At the HSE06 level, CaMgTl₂BrCl₅ [P1] (at 2 GPa) shows a theoretical direct gap E_g,dir of 4.541 eV. At the PBEsol level, a (001) film of Ce2S3 (about 8 Å thick, with Se for the outermost S) shows an average nearest-neighbour interatomic distance of 2.779 angstrom, a thickness between the outermost atoms of 7.315 angstrom and a distance from a substituent to the closest unsubstituted atom of the slab of 2.841 angstrom. At the r2SCAN level, Pb₄GaSb₃O₁₃ [R3m] shows a per-atom electron population of the occupied Pb(6s) states of 1.8, a Pb 6s-band center vs. VBM (occupied states) of -5.44 eV, a per-atom electron population of the occupied Pb(6p) states of 1.0, a Pb 6p-band center vs. VBM (occupied states) of -3.11 eV, a per-atom electron population of the occupied Ga(4s) states of 0.5 and a Ga 4s-band center vs. VBM (occupied states) of -5.81 eV. At the r2SCAN+rVV10 level, Pt₂SeS₃ [C2/m] (absolute temperature 600 K) shows a cubic-to-harmonic force ratio in percent at classical thermal displacements of 19, a four-phonon share of heat-carrying phonon scattering in per cent of 12 and a Wigner coherence term as a percentage of total κ_L of 1. According to PET-MAD-S 1.6 (machine-learned potential), Li2Cd2Ag [P4/m] (1 + 1 superlattice) has a bulk modulus of 42 GPa. At the r2SCAN level, TiV₂O₄ [P3̄m1] shows an average volume per atom of 11.3 Å³ per atom. At the r2SCAN+rVV10 level, RbCu₂TaSe₄ [Ama2] shows a ρ of 5.65 g/cm^3, an E_hull (compound itself excluded from the hull) of -11 meV/atom and a cohesive energy E_c of 4.37 eV per atom. According to r2SCAN, Sr₆CrN₅ [P6₃/mcm] has an ab-plane hole mass of 39 mₑ and a hole effective mass along c of 34 mₑ. At the r2SCAN level, Ti₃TaMo₈ [Immm] shows a DOS at E_F with SOC of 0.64 per eV per atom. At the r2SCAN level, Sc₂PdS [Cmcm] shows a wavelength of the reflectance dip of 520 nm and a reflectivity at the dip of 31 %. At the r2SCAN level, Na₅H₄Cl [Immm] shows an effective mass of electrons of 0.56 mₑ. At the PBEsol+DMFT level, V₂IrNi₂Si₄ [P3m1] shows a largest screened d-shell local moment in the paramagnetic phase of 0.804 μ_B, a largest instantaneous d-shell magnetic moment of 2.089 μ_B and a quasiparticle mass renormalization of 1.605. At the r2SCAN+U level, the (102) surface of MnFe6In4TiO18 [P21212] shows a surface energy γ of 1.20 J/m^2. According to r2SCAN, WGeO₄ [P4/mmm] has a ρ of 9.216 g/cm^3, an average nearest-neighbour interatomic distance of 2.100 angstrom, an a of 3.428 angstrom, a lattice constant c of 4.914 angstrom and a ⟨d_NN⟩ (W site, 4-fold coordination) of 2.095 angstrom. At the r2SCAN level, the 193Ir Mössbauer spectrum of Mg₅ZrIr₆ [Cmmm] shows an average isomer shift relative to Ir metal of 0.05 mm/s. At the r2SCAN level, Sc₆Ni₁₆Si₇ G-phase shows a per-atom electron population of the occupied Sc(3d) states of 1.9, a DOS-weighted average of E − E_F over occupied Sc 3d states of -2.32 eV, a per-atom electron population of the occupied Ni(3d) states of 8.9, a DOS-weighted average of E − E_F over occupied Ni 3d states of -2.27 eV, a per-atom electron population of the occupied Si(3p) states of 3.3 and a DOS-weighted average of E − E_F over occupied Si 3p states of -4.24 eV. At the r2SCAN+U level, Cs₂CaPuCl₆ [Fm3̄m] shows a local magnetic moment on Pu of 5.46 μ_B. According to r2SCAN+rVV10, the Nb₃B₂(100)/Cu(111) interface has a work of separation W_sep of 3.38 J/m^2, a minimum interfacial distance of 2.13 angstrom and a ΔΦ (Nb₃B₂ relative to Cu) of -0.943 eV. According to r2SCAN, a (110)-oriented triclinic Mn₄Al₁₁ surface has an E_vac − E_F of 4.02 eV. According to r2SCAN with HSE06 band edges, the point defect C(N) in Ba₃P₆O₆N₈ [P3̄] (2d site at fractional coordinates 1/3, 2/3, 0.57, in equilibrium with the competing phases the host would decompose into) (remark: further charges may be stable) has a ΔH_f (E_F = E_VBM + E_g/2) of 0.33 eV. At the r2SCAN+rVV10 level, the 121Sb Mössbauer spectrum of Rb₂Sn₂SbAs [P3m1] shows a Sb Mössbauer isomer shift with respect to InSb of -0.14 mm/s, a Sb quadrupole coupling constant of 4.47 mm/s, a zz component of the Sb electric-field-gradient tensor in its principal axis system of -10.2 ×10²¹ V/m² and a (V_xx − V_yy)/V_zz at the Sb site of 0.00. At the PBE level, Cs₂HgSe₂ [Pbam] shows an a of 8.455 angstrom and a unit-cell edge length b of 10.618 angstrom. Measurements on Cs2HgSe2 (Pbam) find a = 8.185, b = 10.33, c = 4.711 Å (100 K, diffraction, on the paper's own axes). At the r2SCAN+rVV10 level, the ThTe(110)/NbP(103) interface shows a work of separation W_sep of 2.09 J/m^2, a minimum interfacial distance of 2.73 angstrom and a ΔΦ (ThTe relative to NbP) of -2.37 eV. According to TPSS, Mg₃ScAlSiO₈ [Cm] (remark: doubtful: it includes the strain energy of another functional's geometry) has an E_form of -2.89 eV per atom. At the r2SCAN+rVV10 level, the neutral point defect V(Co) in Ru₂CoNi₂Al₃ [R3m] (32-atom cell, μ_i = μ_i(pure element)) (remark: doubtful: it includes the strain energy of another functional's geometry) shows a formation enthalpy of 1.33 eV. At the an optimally tuned hybrid with spin-orbit coupling level, Cu₂ZnSiTe₂S₂ [C2] shows a theoretical bandgap energy of 1.82 eV. According to r2SCAN+rVV10, Mo2Te3Se [P3m1] has a B/G of 1.36, a longitudinal speed of sound of 3.35 km/s, a shear sound velocity of 2.04 km/s, an average sound speed v_avg of 2.26 km/s, a Debye temperature θ_D of 232 K and a minimal lattice thermal conductivity (k_min) of 0.49 W/m-K. According to r2SCAN+rVV10, the Ag₂BaSnSe₄(100)/Si(110) interface has a work of separation W_sep of 1.30 J/m^2 and a minimum interfacial distance of 2.27 angstrom. According to r2SCAN, La₂CuSbS₅ [Ima2] has a Raman shift of the strongest line of 332 cm^-1, a percent area of the most intense Raman band of 16, a Raman scattering efficiency of the most intense mode of 6000 ×10⁻⁹ per cm per sr, a sum of the scattering efficiencies of all Raman lines of 37000 ×10⁻⁹ per cm per sr and a directionally averaged high-frequency permittivity of 9.72. At the r2SCAN level, chalcopyrite CdSnAs2 [I-42d] (-0.5% biaxial strain in the (100) plane) shows an average volume per atom of 28.2 Å³ per atom. According to r2SCAN+rVV10, Y2C [P-3m1] has a density of electronic states at ε_F of 0.59 per eV per atom. At the r2SCAN+rVV10 level, a (001)-oriented KLaZrO₄ surface [P4/nmm] shows a surface electron affinity χ from a semilocal functional of 0.40 eV and a surface semilocal ionization energy of 4.27 eV.